First-principles data

Compound; Symmetry; Theory; Result; lab value
tetragonal Ba1 O4 Os1 Rb2; I-4, tetragonal; HSE06; "max abs(m) in Os atomic spheres 0.84 μ_B; max abs(m) in O atomic spheres 0.14 μ_B"; -
orthorhombic Mg2 O4 Si1; Cmc21, orthorhombic; r²SCAN; "bulk modulus divided by modulus of rigidity 1.86; longitudinal sound velocity v_L 9.22 km s⁻¹; transverse sound velocity 5.16 km s⁻¹; mean sound velocity v_m 5.75 km s⁻¹; characteristic Debye temperature Θ 833 K; minimum lattice thermal conductivity 2.6 W/(m K)"; "Mg2 O4 Si1 (Pnma): mean speed of sound 5.553 km/s (measured elastic constants); Mg2 O4 Si1 (forsterite, Pnma): Debye temperature 768 K (calorimetric, low-temperature heat capacity); Mg2 O4 Si1 (olivine, Pnma): transverse speed of sound 4.95 km/s (298 K); Mg2 O4 Si1 (α (olivine), Pnma): longitudinal speed of sound 8.53 km/s (polycrystal, 298 K, ultrasonic)"
orthorhombic Ag5 Au3; Cmmm, orthorhombic; r²SCAN; formation energy from the elements -0.1 eV per atom; -
InAs/InAs0.125P0.875 grown on InP(001); -; HSE06+SOC; "CBM of InAs0.125P0.875 relative to InAs 0.415 eV; VBM of InAs relative to InAs0.125P0.875 0.501 eV; theoretical E_g(InAs) 0.319 eV; theoretical E_g(InAs0.125P0.875) 1.23 eV"; -
CaMoF6; R-3; r2SCAN+U shifted to the HSE06 gap; "n_⊥c (λ = 589 nm) 1.52; refractive index for 589 nm light polarised parallel to the c-axis 1.54"; -
monoclinic Br2 Cl2 Na2 Sr1; C2/m, monoclinic; r2SCAN+rVV10; "average Bader volume of Na 9.6 Å³; average Bader volume of Sr 19.3 Å³; average Bader volume of Br 43.7 Å³; average Bader volume of Cl 36.7 Å³"; -
tetragonal Ag2 Bi1 Sb1 Se4; I-4m2, tetragonal; HSE06; theoretical band-gap energy 0.0 eV; -
monoclinic I3 O9 Y1; P21/c, monoclinic; r²SCAN; "C44 22.8 GPa; C55 35.1 GPa; C66 18.5 GPa; C15 6.4 GPa; C25 1.1 GPa; C35 2.4 GPa"; -